* Cu₂MgSiSe₃S (space group Cm, No. 8): r²SCAN+SOC thermopower S (undoped, T = 900 K) -571 μV K⁻¹
* Y₃Mg₂Pd₂CuAl (space group Amm2, No. 38): r²SCAN density of states at the Fermi level 0.66 per eV per atom
* AgAlSnTe₄ (space group I4̄, No. 82): HSE06+SOC a-axis Seebeck coefficient α_a (undoped, T = 600 K) 98 μV K⁻¹, a-axis Seebeck coefficient α_a (undoped, T = 900 K) 20 μV K⁻¹, intrinsic c-axis thermopower at 600 K -329 μV K⁻¹, intrinsic c-axis thermopower at 900 K -222 μV K⁻¹
* Y3SeO7 (space group C2221): r²SCAN maximum ρλ over the transport axes 229 ×10⁻¹⁶ Ω m²
* Y2CoPt4Ge3 (space group P-4m2): r²SCAN+SOC Co orbital magnetic moment (spin quantization axis along c) 0.068 Bohr magnetons, Y orbital moment for magnetization along the a axis 0.000 Bohr magnetons, Co orbital moment for magnetization along the a axis 0.068 Bohr magnetons
* Ni₅Si₃ (space group I4cm, No. 108): r²SCAN shear modulus G 50.3 GPa, modulus of elasticity 138 GPa, transverse contraction ratio 0.37, calculated density 6.93 g/cm3, K 164 GPa, universal anisotropy index A^U 1.7 [observed: Ni5Si3 (phase not stated): Young's modulus 176.58 GPa]
* CdBeO₂ (space group Pna2₁, No. 33), at T = 600 K: r²SCAN a-axis κ_ph within one 100 nm crystallite 2.7 W/(m K), κ_L ∥ b (within one 100 nm grain) 3.2 W/(m K), lattice thermal conductivity κ_L of an individual 100 nm crystallite along the c axis 3.2 W/(m K)
* RuV₂O₅ (space group P1, No. 1): r²SCAN+U formation energy -2.0 eV atom⁻¹
* Pd₄Cu₃In (space group I4/mmm, No. 139): r²SCAN formation energy -0.3 eV atom⁻¹
* zincblende boron arsenide, H–vacancy complex (Hᵢ–V_As): HSE06 (remark: v_As–H_i can rearrange into a lower defect; v_As(+1) can rearrange into a lower defect) association energy (energy cost of separating the pair) for Fermi level at the valence band maximum 2.80 eV
* Tl₂SnTeSe (space group P2₁/m, No. 11): r²SCAN+rVV10 density of states at the Fermi level 0.043 per eV per atom
* Pt₂Au (space group Fd3̄m, No. 227): AM05 volume per atom 17 Å3/atom
* diamond cubic silicon (space group Fd3̄m, No. 227), Te at a substitutional site (Te_Si): HSE06 (+2/+1) charge transition level above the VBM 0.74 eV, (+2/+1) charge transition level below the CBM 0.41 eV, (+1/0) charge transition level above the VBM 1.01 eV, (+1/0) charge transition level below the CBM 0.13 eV [observed: Si (Fd-3m): defect level above the valence band 0.73 eV (for Te, double donor, Te+/Te2+ (A-center), optical threshold, approximate, photo-ESR), defect level below the conduction band 0.2 eV (for Te, substitutional double donor, first ionization (0/+)), defect level below the conduction band 198.8 meV (for Te, neutral substitutional donor, ground state 1s(A1)), defect level below the conduction band 198.8 meV (for Te, donor, optical ionisation energy)]
* V₄FeRu₃ (space group Pmmm, No. 47): r²SCAN Fe-site V_zz -1.39 ×10²¹ V/m², η of the EFG at Fe 0.11
* Sr₃Al₂P₄ (space group C2/c, No. 15), antisite P on the Al sublattice (P_Al), in the growth environment that most promotes this defect: r²SCAN with HSE06 band edges (remark: further charges may be stable) formation energy at the VBM for charge state +2 -0.20 eV, formation energy at the VBM for charge state +1 0.63 eV, formation energy at the VBM for charge state 0 1.38 eV, formation energy at the VBM for charge state -1 3.08 eV, formation energy at the VBM for charge state -2 4.62 eV
* BaRhNbO₆ (space group C2, No. 5): r²SCAN 11 component of the elastic stiffness tensor in Voigt notation 98.2 GPa, 12 component of the elastic stiffness tensor in Voigt notation 36.9 GPa, 13 component of the elastic stiffness tensor in Voigt notation 56.9 GPa, 22 component of the elastic stiffness tensor in Voigt notation 155 GPa, 23 component of the elastic stiffness tensor in Voigt notation 85.6 GPa, 33 component of the elastic stiffness tensor in Voigt notation 145 GPa
* Cd₃HgSb₄As₄ (space group R3m, No. 160), +4.5% biaxial strain parallel to (0001), zero out-of-plane strain: HSE06 electronic density of states near the Fermi level (within about 0.4 eV) 0.298 states/eV per atom, ⟨σ_∥⟩ (tension positive) 2.316 GPa
* Y₄SbPTe₂ (space group P2/m, No. 10): r²SCAN+rVV10 total DOS at the Fermi energy calculated with SOC 0.40 per eV per atom
* Rh₅Ga₂Si (space group Pbam, No. 55): r²SCAN density of states at the Fermi level 0.42 per eV per atom
* RuSe2 (space group Pa-3), Cl on Se's site: r²SCAN with HSE06 band edges (+1/0) charge transition level above the VBM 1.18 eV, (+1/0) charge transition level below the CBM 0.08 eV
* LaNi₃Zn₂ (space group P6/mmm, No. 191): r²SCAN 11 component of the elastic stiffness tensor in Voigt notation 192 GPa, 12 component of the elastic stiffness tensor in Voigt notation 78.8 GPa, 13 component of the elastic stiffness tensor in Voigt notation 83.0 GPa, 33 component of the elastic stiffness tensor in Voigt notation 227 GPa, 44 component of the elastic stiffness tensor in Voigt notation 54.0 GPa
* Rb2CuTaSe4 (space group Fddd), F on Se's site: r²SCAN+rVV10 with HSE06 band edges photoluminescence linewidth at 300 K for recombination of a valence-band hole with the defect in charge state 0 0.43 eV
* Hf₂CoAl₃ (space group P6₃/mmc, No. 194): r²SCAN mean interband ε″ (800–2500 nm) 38
* C₆H₆BrClKNO₃S (space group P2₁/c, No. 14): r²SCAN+rVV10 volume per atom 13 Å3/atom [observed: volume 13.23 Å³/atom (293 K, diffraction)]
* Cs2Mg3GeAs4 (space group C222): r²SCAN+rVV10 shifted to the HSE06 gap calculated absorption onset energy minus bandgap 0.16 eV, optical absorption edge at 10 μm⁻¹ (direct transitions only) 2.09 eV, direct contribution to the absorption coefficient at 589 nm 10 per μm, theoretical maximum power conversion efficiency of a 0.5 μm thick solar cell from direct absorption 28.1 %
* C₁₃H₁₀N₄ (space group Cc, No. 9): r²SCAN+rVV10 distance to the convex hull 296 meV/atom, cohesive energy per atom 5.17 eV atom⁻¹, calculated density 1.38 g/cm3
* V₆SnSi (space group Pm3̄, No. 200): PBEsol+DMFT calculated electronic band gap 0.0 eV
* tetragonal MoO₂(101)/orthorhombic RuP₂(010) stack: r²SCAN+rVV10 shortest nearest-neighbour distance across the interface 2.20 angstrom, interface dipole (ID) -1.34 eV
* C18H32Cl2N12O4Zn (space group P-1): r²SCAN+rVV10 24 component of the elastic stiffness tensor in Voigt notation -0.9 GPa, 25 component of the elastic stiffness tensor in Voigt notation -2.8 GPa, 26 component of the elastic stiffness tensor in Voigt notation -1.1 GPa, 34 component of the elastic stiffness tensor in Voigt notation -0.4 GPa, 35 component of the elastic stiffness tensor in Voigt notation -0.9 GPa, 36 component of the elastic stiffness tensor in Voigt notation -0.7 GPa
* Ca₄AgAl₃ (space group Pmm2, No. 25): r²SCAN calcium 3d density of states at the Fermi energy per eV per calcium atom 0.46, silver 4d density of states at the Fermi energy per eV per silver atom 0.049, aluminum 3p density of states at the Fermi energy per eV per aluminum atom 0.66
* USnTe (space group P4/nmm, No. 129): r²SCAN+rVV10 total DOS at the Fermi energy calculated with SOC 1.04 per eV per atom
* shcherbinaite (vanadium pentoxide), F-on-O substitution (F_O), Wyck. 4e, frac. coords [0.25, 0.1, 0.49]: r²SCAN+rVV10 with HSE06 band edges unpaired electron number in the q = +1 state 0.00, unpaired electron number in the q = 0 state 1